{"compound": "LaAgO2", "space_group": "R-3m", "system": "holes", "method": "HSE06+SOC", "highest power factor over relaxation time (300 K) [×10¹⁰ W/(m K² s)]": 36, "highest power factor over relaxation time (600 K) [×10¹⁰ W/(m K² s)]": 53, "highest power factor over relaxation time (900 K) [×10¹⁰ W/(m K² s)]": 65}
{"compound": "ordered PbZr0.5Ti0.5O3", "space_group": "P4mm", "system": "antisite Ti on the Zr sublattice", "method": "r2SCAN with HSE06 band edges", "remark": "further charges may be stable", "transition level below conduction band (+4/0) [eV]": 3.29, "transition level above valence band (0/-1) [eV]": 3.07, "transition level below conduction band (0/-1) [eV]": 0.40}
{"compound": "SrMoF6", "space_group": "P312", "system": "biaxially strained by -0.8% in the (11-20) plane", "method": "PET-OMat-S (machine-learned potential)", "lowest optical phonon at the zone centre (negative if imaginary) [cm⁻¹]": 58.74}
{"compound": "Li6HfZr2N6", "space_group": "P-31m", "method": "DFT-r2SCAN", "quadrupole coupling size (Hf) [MHz]": 419, "highest NQR line (Hf) [MHz]": 89.8, "field gradient Vzz (Zr) [×10²¹ V/m²]": 2.61, "field gradient's asymmetry (Zr)": 0.00, "quadrupole coupling size (Zr) [MHz]": 11.1, "highest NQR line (Zr) [MHz]": 3.34}
{"compound": "Rb2CdCl2F2", "space_group": "I4/mmm", "method": "r2SCAN+rVV10", "field gradient Vzz (Cl) [×10²¹ V/m²]": 7.79, "field gradient's asymmetry (Cl)": 0.00, "quadrupole coupling size (Cl) [MHz]": 15.4, "highest NQR line (Cl) [MHz]": 7.70, "field gradient Vzz (F) [×10²¹ V/m²]": 7.82, "field gradient's asymmetry (F)": 0.17}
{"compound": "Sr4MoO6", "space_group": "C2/c", "method": "r2SCAN+U", "bulk modulus [GPa]": 102}
{"compound": "Na3Pa2NbN6", "space_group": "C2/m", "method": "r2SCAN+SOC", "r2SCAN gap with the coupling [eV]": 1.35}
{"compound": "CaHfAsP", "space_group": "R3m", "method": "DFT-r2SCAN", "quadrupole coupling size (Hf) [MHz]": 349, "highest NQR line (Hf) [MHz]": 74.9, "field gradient Vzz (As) [×10²¹ V/m²]": -1.70, "field gradient's asymmetry (As)": 0.00, "quadrupole coupling size (As) [MHz]": 12.8, "highest NQR line (As) [MHz]": 6.38}
{"compound": "Mg2ZrZn3", "space_group": "P4/mmm", "method": "DFT-r2SCAN", "formation energy [eV per atom]": -0.2}
{"compound": "In2CrF5", "space_group": "P-1", "method": "r2SCAN+U+rVV10", "magnetic moment [μB per atom]": 0.4}
{"compound": "VPd6Cu5", "space_group": "Cmmm", "method": "DFT-r2SCAN", "electrons per atom (filled shells, V 3d)": 3.7, "band centre from the Fermi level (filled shells, V 3d) [eV]": -2.41, "electrons per atom (filled shells, Pd 4d)": 9.4, "band centre from the Fermi level (filled shells, Pd 4d) [eV]": -3.03, "electrons per atom (filled shells, Cu 3d)": 9.8, "band centre from the Fermi level (filled shells, Cu 3d) [eV]": -2.32}
{"compound": "CaZnSi3", "space_group": "I4mm", "method": "N12", "density of states within about 0.2 eV of the Fermi level [states/eV per atom]": 0.276}
{"compound": "cubic perovskite SrFeO3", "space_group": "Pm-3m", "system": "biaxially strained by +3% in the (110) plane, cell otherwise fixed", "method": "DFT-HSE06", "remark": "without LO-TO splitting", "highest zone-center phonon [cm⁻¹]": 492, "expt.": "unstrained SrFeO3 (cubic perovskite, Pm-3m): highest zone-centre phonon = 559 cm⁻¹ (300 K, far-infrared ellipsometry)"}
{"compound": "Pr6MoO12", "space_group": "R-3", "method": "DFT-r2SCAN", "remark": "4f levels left out", "energy above hull [meV/atom]": 14, "density [g/cm³]": 6.35}
{"compound": "LiCu2AsSe4", "space_group": "I-42m", "method": "r2SCAN+SOC", "valence split off energy [eV]": 0.15, "valence spin splitting [meV]": 0.00, "valence spin splitting coefficient α [eV Å]": 0.18, "conduction spin splitting [meV]": 0.00, "conduction spin splitting coefficient α [eV Å]": 0.23}
{"compound": "USnCl6", "space_group": "P-31c", "method": "r2SCAN+U", "energy above hull [meV/atom]": 27, "density [g/cm³]": 3.84}